Crystal  Symmetry  System  experiment  Functional  Result
ZrGeSb  No. 129  -  -  DFT (r2SCAN)  lattice parameter a 3.822 Å; cell parameter along the c axis 8.704 Å; density 7.459 g/cm^3; ⟨d_NN⟩ 2.853 Å; avg. distance from Zr to its 9 NNs 2.952 Å
trirutile-type magnesium tantalate  -  -  a = 4.713, c = 9.187 Å (trirutile)  DFT (PBEsol)  lattice parameter a 4.727 Å; cell parameter along the c axis 9.176 Å
Rb4Ge(P2Se6)2  No. 29  -  a = 14.188, b = 7.357, c = 24.291 Å (293 K, diffraction, on the paper's own axes)  r2SCANh  lattice parameter a 14.494 Å; b 7.499 Å; cell parameter along the c axis 24.570 Å
TiN  P-62m  -  TiN (B1, Fm-3m): density 5.39 g/cm³ (298 K, composition about TiN0.97)  DFT (r2SCAN)  lattice parameter a 5.093 Å; cell parameter along the c axis 2.795 Å; density 4.909 g/cm^3; ⟨d_NN⟩ 2.032 Å
MnCoAl  P4/nmm  -  -  DFT (PBEsol)  lattice parameter a 2.765 Å; cell parameter along the c axis 8.829 Å; density 6.932 g/cm^3; ⟨d_NN⟩ 2.399 Å; avg. distance from Co to its 8 NNs 2.432 Å
Ru2CuAl  No. 123  -  -  DFT (r2SCAN)  lattice parameter a 4.162 Å; cell parameter along the c axis 2.980 Å; density 9.416 g/cm^3; ⟨d_NN⟩ 2.559 Å
Ga4TeSeS2  No. 8  (100)-plane biaxial strain: +2%  -  r2SCAN+D3(BJ)  lattice parameter a 16.24 Å; b 3.843 Å; cell parameter along the c axis 6.607 Å; density 4.450 g/cm^3; ⟨d_NN⟩ 2.415 Å; shortest Te–neighbor distance in the first coordination shell 2.623 Å
Co5CuAl6  No. 65  Mn dopant on a Co site (Mn(Co)) (site 3 of 3), x_Mn = 10%  -  DFT (PBEsol)  lattice parameter a 4.023 Å; b 12.07 Å; cell parameter along the c axis 5.715 Å; average distance from the dopant site to its 8 nearest neighbors 2.469 Å; relative variation of the volume per atom 0.377 %
Li2MoO4  R-3  -  a = 14.318, c = 9.576 Å (150 K, diffraction)  HSEsol  lattice parameter a 14.224 Å; cell parameter along the c axis 9.481 Å
Ni (nickel)  No. 225  -  a = 3.52 Å (cubic, 300 K)  LAK  lattice parameter a 3.553 Å
Sr5Au2Ga  Fmmm  -  -  DFT (r2SCAN)  lattice parameter a 11.83 Å; b 11.85 Å; cell parameter along the c axis 15.53 Å
Hg2SiTe4  No. 5  -  -  DFT (PBEsol)  lattice parameter a 8.562 Å; b 12.00 Å; cell parameter along the c axis 6.052 Å; density 7.090 g/cm^3; ⟨d_NN⟩ 2.626 Å
C14 Laves phase TaCo2  -  (0001)-plane biaxial strain: -1%  unstrained TaCo2 (α, MgZn2 type, P63/mmc): a = 4.797, c = 7.827 Å (X-ray diffraction), density 12.73 g/cm³ (X-ray density, X-ray diffraction)  DFT (r2SCAN)  lattice parameter a 4.664 Å; cell parameter along the c axis 7.764 Å; density 13.57 g/cm^3; ⟨d_NN⟩ 2.465 Å; shortest Co–neighbor distance in the first coordination shell 2.323 Å; distance from cobalt to the furthest atom in its first coordination sphere 2.365 Å
stannite Cu2CdGeSe4  I-42m  -  a = 5.748, c = 11.053 Å (tetragonal stannite, diffraction), density 5.707 g/cm³ (stannite, 300 K, X-ray)  DFT (r2SCAN)  lattice parameter a 5.774 Å; cell parameter along the c axis 11.08 Å; density 5.646 g/cm^3; ⟨d_NN⟩ 2.440 Å
BaTiP2S8  No. 147  (0001)-plane biaxial strain: +1.5%  -  DFT (r2SCAN)  lattice parameter a 6.054 Å; cell parameter along the c axis 8.560 Å; density 3.077 g/cm^3; ⟨d_NN⟩ 2.198 Å; shortest Ba–neighbor distance in the first coordination shell 3.477 Å; distance from barium to the furthest atom in its first coordination sphere 3.506 Å
PbBr4 (lead tetrabromide)  No. 15  under 8 GPa  -  HSE06+D3  lattice parameter a 11.59 Å; b 5.075 Å; cell parameter along the c axis 10.04 Å; density 6.601 g/cm^3; ⟨d_NN⟩ 2.508 Å; avg. NN distance at the Pb site (4 neighbors) 2.508 Å